Calculated properties

PBEsol+U run on KSmTe2 (potassium samarium telluride) in R-3m, no. 166 finished: DOS within ~0.2 eV of EF = 1.008 states/eV per atom, avg. Fermi velocity vF = 2.317 10⁵ m/s, spin polarisation in the vicinity of the Fermi level = 30.61 %, maximum local spin moment = 5.717 μB
r2SCAN+rVV10 run on C2H4AgN3S2 in P21/c, no. 14 finished: ⟨q_Bader⟩(Ag) = 0.42 e, ⟨q_Bader⟩(C) = 0.83 e, ⟨q_Bader⟩(N) = -1.33 e, ⟨q_Bader⟩(H) = 0.48 e, ⟨q_Bader⟩(S) = -0.01 e
r2SCAN+D3(BJ) run on C6H10O3 in P32, no. 145, 8 GPa finished: calculated band gap Eg = 4.80 eV
r2SCAN run on LaPd2Sb in R-3m finished: ρλ perpendicular to the c-axis = 14.81 10⁻¹⁶ Ω m², product of resistivity and electron mean free path along the c direction = 28.43 10⁻¹⁶ Ω m²
EAM (force field) run on intermetallic CoCu3 in Pmmn, no. 59 (remark: not the ground state) finished: K0 = 132 GPa
r2SCAN run on intermetallic ScZr2Au in P4mm, no. 99 (remark: metallic, and in good metals electrons carry most of the heat) finished: ratio of bulk modulus to shear modulus = 2.29, compressional wave velocity = 4.33 km s⁻¹, transverse wave speed cT = 2.28 km s⁻¹, average elastic wave velocity vm = 2.55 km s⁻¹, T_Debye = 272 K, κ_min = 0.64 W/m-K
r2SCAN with spin–orbit coupling run on NaScS2 (sodium scandium sulfide) in R-3m, no. 166, n-type carriers finished: maximum S²σ/τ at room temperature = 15 ×10¹⁰ W/(m K² s), maximum S²σ/τ at 600 K = 43 ×10¹⁰ W/(m K² s), maximum S²σ/τ at 900 K = 74 ×10¹⁰ W/(m K² s)
r2SCAN run on LaYSi3 (lanthanum yttrium silicide) in Cmcm, no. 63 finished: lanthanum 5d density of states at the Fermi energy per eV per lanthanum atom = 0.42, lanthanum 4f density of states at the Fermi energy per eV per lanthanum atom = 0.14, yttrium 4d density of states at the Fermi energy per eV per yttrium atom = 0.47, silicon 3p density of states at the Fermi energy per eV per silicon atom = 0.22
r2SCAN run on LaGaOS2 in Pca21, no. 29 finished: electron Fröhlich coupling constant = 2.67, stabilisation energy of the electron polaron = 116 meV, effective mass of the electron polaron = 2.7 m_e, Fröhlich polaron coupling constant for holes = 2.26, polaron binding energy for holes = 98 meV, polaronic hole mass = 1.9 m_e
r2SCAN run on BaIr2Sn2 in I4/mmm finished: elastic constant C11 = 149 GPa, elastic constant C12 = 74.5 GPa, elastic constant C13 = 98.9 GPa, elastic constant C33 = 161 GPa, elastic constant C44 = 33.3 GPa, elastic constant C66 = 28.0 GPa
r2SCAN run on La4AlSnO (lanthanum aluminum tin oxide) in Cmcm, no. 63 finished: lanthanum 5d density of states at the Fermi energy per eV per lanthanum atom = 0.91, lanthanum 4f density of states at the Fermi energy per eV per lanthanum atom = 0.10, aluminum 3p density of states at the Fermi energy per eV per aluminum atom = 0.50, tin 5s density of states at the Fermi energy per eV per tin atom = 0.008, tin 5p density of states at the Fermi energy per eV per tin atom = 0.17, oxygen 2p density of states at the Fermi energy per eV per oxygen atom = 0.039
PBEsol+DMFT run on Cu2Sb-type MnAlGe in P4/nmm finished: largest long-lived d-shell local moment in the paramagnetic state = 2.121 μB, largest instantaneous d-shell moment m_inst = 2.690 μB
HSE06 run on NiMn2O4 (nickel manganese oxide) in Fdd2, no. 43 finished: largest absolute integrated magnetization in any Mn atomic sphere = 3.31 μB, largest absolute integrated magnetization in any Ni atomic sphere = 1.69 μB
r2SCAN run on La6MoO12 (lanthanum molybdenum oxide) in R-3, no. 148, (21-31) facet, O-terminated, with O and 2 O beneath finished: surface energy γ = 0.66 J/m2
AM05 run on Ga2Se2Te in I41md, no. 109 (remark: doubtful) finished: conduction-band effective mass = 0.39 m_e
r2SCAN run on intermetallic MoFeRh14 in P4/mmm, no. 123 finished: Mo 4d orbital occupancy per atom = 5.0, Mo 4d-band center vs. EF (occupied states) = -3.37 eV, Fe 3d orbital occupancy per atom = 6.4, Fe 3d-band center vs. EF (occupied states) = -3.68 eV, Rh 4d orbital occupancy per atom = 8.2, Rh 4d-band center vs. EF (occupied states) = -3.08 eV
r2SCAN run on La8CuGe5 in I-4 finished: calculated band gap Eg = 0.00 eV
PBEsol run on Ni12AlSb3 (nickel aluminum antimonide) in P4/mmm, no. 123 finished: DOS within ~0.4 eV of EF = 0.680 states/eV per atom, GH = 85.76 GPa, Hill-averaged Young's modulus = 224.6 GPa, stiffness matrix element C11 = 294.5 GPa, stiffness matrix element C12 = 142.5 GPa, stiffness matrix element C13 = 153.9 GPa
r2SCAN+rVV10 run on Cs2ReO2Cl4 in I4/mmm, no. 139 finished: calculated band gap Eg = 1.40 eV
HSE06 run on monoclinic CrCl3 finished: calculated smallest valence-to-conduction band separation at the same k-point = 4.07 eV; vs experiment: optical gap 3.1 eV (monoclinic layered, optical transmission)
HSE06 with spin–orbit coupling run on rock-salt ZnO in Fm-3m, electrons finished: thermoelectric power at 600 K and a carrier density of 1e+18 cm⁻³ = -395 uV/K, thermoelectric power at 600 K and a carrier density of 1e+19 cm⁻³ = -205 uV/K, thermoelectric power at 600 K and a carrier density of 1e+20 cm⁻³ = -65 uV/K
r2SCAN run on AgBSeS in Cc, no. 9 finished: shear modulus G = 26 GPa, tensile modulus = 71 GPa
r2SCAN run on ordered In0.5Al0.5Sb in P-4m2, no. 115 finished: shear modulus G = 27 GPa, tensile modulus = 69 GPa
r2SCAN run on Co4As3S5 in R3, no. 146 finished: local magnetic moment on As = -0.03 μB
r2SCAN run on Sc4SiN2S in P-6m2, no. 187 finished: unscreened free-carrier plasma energy ħω_p = 3.41 eV, minimum unscreened ħω_p over polarizations = 0.84 eV, energy of the lowest plasmon mode = 14.64 eV, solar absorptance at zero transmittance = 51 %, daylight transmittance of a 10 nm film = 40 %, width of the hyperbolic region = 0.20 eV
r2SCAN run on Ba2MgPt4Ge3 (barium magnesium platinum germanide) in P-4m2, no. 115 finished: reflectance dip wavelength = 430 nm, minimum reflectance of the dip = 36 %
r2SCAN+rVV10 run on W(110) bonded to SiO2(001) (α-cristobalite structure) finished: vertical distance across the interface = 1.58 Å
r2SCAN+rVV10 run on Pt21As8 in Fm-3m finished: net spin moment = 0.00 μB/atom
r2SCAN+rVV10 run on KNdS2 (potassium neodymium sulfide) in R-3m, no. 166 finished: K0 = 45 GPa
r2SCAN+rVV10 run on C30H32N6O2 in P-1 finished: conduction-band effective mass = 4.80 m_e
r2SCAN+rVV10 run on Cs2HfCl2F4 in C2/m finished: energy above hull (E_hull) = 57 meV/atom, E_coh per atom = 4.88 eV atom⁻¹, volumetric mass density = 4.60 g/cc, DFT+SOC formation energy = -3.278 eV atom⁻¹
r2SCAN+rVV10 run on Cs2Ho2PuSe6 in C2/m finished: average Bader volume of Cs = 38.3 Å3, average Bader volume of Ho = 16.1 Å3, average Bader volume of Pu = 19.9 Å3, average Bader volume of Se = 37.8 Å3